Calculated properties

Crystal, Space group, System, experiment, Theory, Remark, Result
Sc₁₄HfIn, P4/mmm, -, -, r²SCAN, -, average atomic basin volume of scandium from Bader analysis 21.1 Å3; average atomic basin volume of hafnium from Bader analysis 48.2 Å3; average atomic basin volume of indium from Bader analysis 41.7 Å3
BaIrSn3, I4mm, 119Sn Mössbauer spectrum, -, r²SCAN, -, ⟨δ⟩ relative to CaSnO₃ or SnO₂ 2.10 mm/s
SnGe₄Se₄Te, R3m, -, -, r²SCAN+rVV10, -, ΔEf -0.19 eV/atom
CaTa₃S₆, P6₃/mcm, -, -, r²SCAN, -, number of 5d electrons per tantalum atom in filled states 3.9; number of 3p electrons per sulfur atom in filled states 4.6; occupied S 3p band center relative to the Fermi level -3.88 eV
Zr3SiP, Cmcm, -, -, r²SCAN, -, density of states within about 0.2 eV of the Fermi energy 0.661 states/eV per atom; G_VRH 48.00 GPa; VRH-averaged elastic modulus E 127.8 GPa; ν (Hill average) 0.331; isotropic aggregate VP 5.847 km s⁻¹; transverse wave speed cT in a polycrystalline solid 2.936 km s⁻¹
AgCuZnGeTe₄, I4̄, -, -, r²SCAN+rVV10, -, real permittivity ε′ at 633 nm 8.6; dielectric loss factor ε″ at 633 nm wavelength 4.0
In₄Se, I4/m, -, -, HSE, -, calculated band gap Eg 0.00 eV
CdSn₂ZnO₄, Imm2, -, -, vdW-DF-cx, doubtful, hole effective mass (harmonic mean over directions) 0.702 mₑ
C2H10MoN2O10S2, C2/c, -, -, r²SCAN+U+rVV10, -, "bandgap pressure coefficient αP -26.5 meV/GPa; calculated band-gap deformation potential dE_g/d ln V 0.75 eV; calculated direct band gap deformation potential ∂Eg,dir/∂ln V 0.71 eV; modulus of hydrostatic compression 28.2 GPa"
AlSb, P42/mnm, -, AlSb (F-43m): volume = 28.86 Å³/atom (diffraction), GGA-PBEsol, -, cell volume per atom 30.7 Å³ per atom
RuSi₄P₄, P1, -, -, r²SCAN, -, valence-band hole effective mass at an angle of 44° to c 0.79 mₑ; hole mass mh at 42° off the b-axis 1.4 mₑ; mh at 19° to the (100) plane normal 2.1 mₑ
Ca₄Ni₄Si₃, Cmcm, -, -, r²SCAN, -, maximum ρλ over the transport axes 187 ×10⁻¹⁶ Ω m²